DFT results

Crystal; Space group; Case; Functional; Result; lab value
cubic CaMg₃Te₄; Pm3̄m, No. 221; -; r²SCAN; "mean linear thermal expansion coefficient at 300 K 22.25 10⁻⁶/K; mean Grüneisen parameter at 300 K 2.189; heat capacity at constant pressure at 300 K 201.36 J/(mol K); entropy at 298.15 K 331.44 J/(mol K)"; -
monoclinic Mg₂TiPd₈; C2/m, No. 12; -; r²SCAN; "energy above hull 54 meV/atom; cohesive energy 4.25 eV/atom; states at Fermi level 0.53 per eV per atom; unenhanced Sommerfeld coefficient 13.8 mJ/(mol K²); density 9.43 g/cm³"; -
hexagonal YbPtAs; P6₃/mmc, No. 194; -; r²SCAN; "energy above hull 0.0 meV/atom; cohesive energy 4.75 eV/atom; states at Fermi level 1.39 per eV per atom; unenhanced Sommerfeld coefficient 9.81 mJ/(mol K²); density 11.98 g/cm³; formation energy with spin-orbit coupling -1.219 eV/atom"; -
orthorhombic Ru₂IrCo₃Ni₂; Pmmm, No. 47; +1.5% (001) biaxial strain; PBEsol+DMFT; electronic heat capacity coefficient γ 91.04 mJ/(mol K²); -
orthorhombic Mg₂Au₃; Fdd2, No. 43; -; r²SCAN; "energy above hull 30 meV/atom; cohesive energy 3.24 eV/atom; states at Fermi level 0.27 per eV per atom; unenhanced Sommerfeld coefficient 3.20 mJ/(mol K²); density 12.13 g/cm³; formation energy with spin-orbit coupling -0.513 eV/atom"; -
orthorhombic ZnGeN₂; Pna2₁, No. 33; element: N; r2SCAN, harmonic; "ratio of the lowest phonon gap's upper edge to its lower (1 if there is no gap) by r2SCAN 1.34; zero-point energy by r2SCAN 77.2 meV per atom; vibrational entropy at 298 K by r2SCAN 67.6 J/(mol K); mean frequency of N's vibrations by r2SCAN 595 cm⁻¹; mean force constant of N by r2SCAN 313 N/m; root-mean-square displacement of N along one axis at 0 K by r2SCAN 0.0489 Å"; -
tetragonal GdURu₂; P4/mmm, No. 123; -; r²SCAN; "energy above hull 86 meV/atom; cohesive energy 5.87 eV/atom; states at Fermi level 0.62 per eV per atom; unenhanced Sommerfeld coefficient 5.84 mJ/(mol K²); density 12.53 g/cm³; formation energy with spin-orbit coupling -0.393 eV/atom"; -
trigonal Co₂PdSi₂; P3m1, No. 156; same cell size and shape as Co₂NiSi₂; PBEsol+DMFT; electronic heat capacity coefficient γ 29.125 mJ/(mol K²); -
monoclinic NiIrS₄; P2₁/c, No. 14; -; r²SCAN; "energy above hull 73 meV/atom; cohesive energy 4.33 eV/atom; states at Fermi level 0.16 per eV per atom; unenhanced Sommerfeld coefficient 2.34 mJ/(mol K²); density 6.79 g/cm³; formation energy with spin-orbit coupling -0.399 eV/atom"; -
monoclinic Rb₂Cu₂ZrSe₄; C2/m, No. 12; -; r2SCAN+rVV10; "energy above hull 0.0 meV/atom; cohesive energy 4.13 eV/atom; states at Fermi level 0.06 per eV per atom; unenhanced Sommerfeld coefficient 1.26 mJ/(mol K²); density 5.39 g/cm³"; -
HfTiSi2As2; P4mm; -; r²SCAN; "energy above hull 45 meV/atom; cohesive energy 5.05 eV/atom; states at Fermi level 0.31 per eV per atom; unenhanced Sommerfeld coefficient 4.44 mJ/(mol K²); density 7.17 g/cm³; formation energy with spin-orbit coupling -0.692 eV/atom"; -
Sc3Co2Pd; P4/mmm; -; r²SCAN; "energy above hull 0.0 meV/atom; cohesive energy 4.80 eV/atom; states at Fermi level 0.35 per eV per atom; unenhanced Sommerfeld coefficient 4.98 mJ/(mol K²); density 6.09 g/cm³"; -
orthorhombic ZrFeSi₂; Cmce, No. 64; -; r²SCAN; "energy above hull 32 meV/atom; cohesive energy 5.53 eV/atom; states at Fermi level 0.46 per eV per atom; unenhanced Sommerfeld coefficient 4.32 mJ/(mol K²); density 5.88 g/cm³"; -
tetragonal Y₂MnNi₃As₄; P4̄m2, No. 115; -; r²SCAN; "energy above hull 113 meV/atom; cohesive energy 4.51 eV/atom; states at Fermi level 0.37 per eV per atom; unenhanced Sommerfeld coefficient 8.6 mJ/(mol K²); density 7.13 g/cm³"; -
CuAu-type CuGaS₂; -; -; r²SCAN; "mean linear thermal expansion coefficient at 300 K 8.646 10⁻⁶/K; mean Grüneisen parameter at 300 K 1.113; heat capacity at constant pressure at 300 K 90.36 J/(mol K); entropy at 298.15 K 117.12 J/(mol K)"; "CuGaS2 (I-42d): heat capacity = 89.2 J/(mol K) (single crystal); CuGaS2 (chalcopyrite, I-42d): linear thermal expansion coefficient = 8 10⁻⁶/K (295 K, X-ray diffraction)"
orthorhombic TiGe; Cmcm, No. 63; -; PBEsol+DMFT; electronic heat capacity coefficient γ 2.658 mJ/(mol K²); -
trigonal Nb₂C; P3̄m1, No. 164; -; r²SCAN; "energy above hull 11 meV/atom; cohesive energy 7.41 eV/atom; states at Fermi level 0.27 per eV per atom; unenhanced Sommerfeld coefficient 1.95 mJ/(mol K²); density 7.75 g/cm³"; "density = 7.85 g/cm³ (Mo2C type, x-ray); Nb2C (hexagonal, P63/mmc): cohesive energy = 8.1 eV per atom (atomization energy from thermochemical data at 298 K); NbC0.5 (alloy, orthorhombic): Sommerfeld coefficient = 0.839 mJ/(mol K²)"
orthorhombic VNb; Cmmm, No. 65; -; PET-OMAD-S (machine-learned potential); "lowest optical phonon at the zone centre (negative if imaginary) 167.4 cm⁻¹; mean linear thermal expansion coefficient at 300 K 9.384 10⁻⁶/K; mean Grüneisen parameter at 300 K 1.701; heat capacity at constant pressure at 300 K 47.96 J/(mol K); entropy at 298.15 K 66.48 J/(mol K)"; -
cubic PdNiIn₂; Fm3̄m, No. 225; -; PBEsol+DMFT; electronic heat capacity coefficient γ 4.300 mJ/(mol K²); -
SrLaPd4As4; Cmmm; -; PBEsol+DMFT; electronic heat capacity coefficient γ 6.97 mJ/(mol K²); -
monoclinic Y₃Zn₂Ge₄; C2/m, No. 12; -; r²SCAN; "energy above hull 70 meV/atom; cohesive energy 4.10 eV/atom; states at Fermi level 0.36 per eV per atom; unenhanced Sommerfeld coefficient 7.74 mJ/(mol K²); density 6.27 g/cm³"; -
hexagonal Sc₂ZnAl₃; P6₃/mmc, No. 194; -; r²SCAN; "energy above hull 17 meV/atom; cohesive energy 3.88 eV/atom; states at Fermi level 0.66 per eV per atom; unenhanced Sommerfeld coefficient 9.24 mJ/(mol K²); density 3.72 g/cm³"; -
tetragonal Mg₂CuAgSb₂; P4̄m2, No. 115; -; GGA-PBEsol; "mean linear thermal expansion coefficient at 300 K 16.15 10⁻⁶/K; mean Grüneisen parameter at 300 K 1.813; heat capacity at constant pressure at 300 K 147.36 J/(mol K); entropy at 298.15 K 220.20 J/(mol K)"; -
trigonal Te; P3₁21, No. 152; under 0.5 GPa; GGA-PBEsol; "lowest optical phonon at the zone centre (negative if imaginary) 80.09 cm⁻¹; mean linear thermal expansion coefficient at 300 K 12.70 10⁻⁶/K; thermal expansion coefficient across the c axis at 300 K 16.57 10⁻⁶/K; thermal expansion coefficient along the c axis at 300 K 4.961 10⁻⁶/K; mean Grüneisen parameter at 300 K 1.090; heat capacity at constant pressure at 300 K 24.82 J/(mol K)"; "Te (P3121) at ambient pressure: linear thermal expansion coefficient = 17.2 10⁻⁶/K (mean, mostly over 0-100 C), Grüneisen parameter = 1.44 (from thermal expansion, bulk modulus and heat capacity), heat capacity = 26.2 J/(mol K) (273 to 373 K, mean over the range); Te (trigonal, P3121) at ambient pressure: linear thermal expansion coefficient = 27.5 10⁻⁶/K (in the basal plane, 303 K), linear thermal expansion coefficient = -1.6 10⁻⁶/K (single crystal, along c, 293 to 373 K)"